First-principles data

Within r2SCAN, TaTiCN (P4/mmm) is found to have a density of states within about 0.2 eV of the Fermi level of 0.324 states/eV per atom and a mean Fermi velocity of 8.451 10⁵ m/s.
hcp Ag (P63/mmc) was studied in PBE+D3, where its density of states within about 0.2 eV of the Fermi level equals 0.277 states/eV per atom, its mean Fermi velocity equals 13.05 10⁵ m/s, its Drude plasma energy (mean over directions) equals 9.098 eV, its Drude plasma energy (in the basal plane) equals 9.120 eV, its Drude plasma energy (along c) equals 9.055 eV and its resistivity times mean free path, ρλ (mean over directions) equals 8.310 10⁻¹⁶ Ω m². Experimentally, Ag (Fm-3m) has a plasma energy of 9.1 eV (Drude model parameter), a plasma energy of 9.1 eV (300 K, infrared Drude fit) and a plasma energy of 8.9 eV (Drude fit to optical data).
Zr4CN3 (Pm-3m) was studied in PBE, where its density of states within about 0.2 eV of the Fermi level equals 0.291 states/eV per atom.
Within LDA, CrCuSe2(11-20) surface (R3m) (d_slab = 5.5 Å) is found to have a density of states within about 0.2 eV of the Fermi level of 0.509 states/eV per atom, a spin polarisation near the Fermi level of 89.10 % and a largest spin moment on one atom of 2.970 μB.
Within r2SCAN, rock salt HfN (under 20 GPa) is found to have a density of states within about 0.2 eV of the Fermi level of 0.277 states/eV per atom, a mean Fermi velocity of 11.81 10⁵ m/s, a Drude plasma energy (mean over directions) of 9.794 eV and a resistivity times mean free path, ρλ (mean over directions) of 6.311 10⁻¹⁶ Ω m². In the lab, HfN (Fm-3m) shows a plasma energy of 7.3 eV (film, 295 K, Drude-Lorentz fit to published optical spectra).
Co2Pd4Si3(010) surface (Amm2) (d_slab = 20.6 Å) was studied in PBE, where its density of states within about 0.2 eV of the Fermi level equals 0.607 states/eV per atom, its spin polarisation near the Fermi level equals -31.98 % and its largest spin moment on one atom equals 0.867 μB.
Within optB86b-vdW, L12 Co3Ta (Pm-3m) is found to have a density of states within about 0.2 eV of the Fermi level of 0.953 states/eV per atom and a mean Fermi velocity of 2.599 10⁵ m/s.
Cu2La(10-11) surface (P6/mmm) (d_slab = 7.9 Å) was studied in AM05, where its density of states within about 0.2 eV of the Fermi level equals 0.797 states/eV per atom.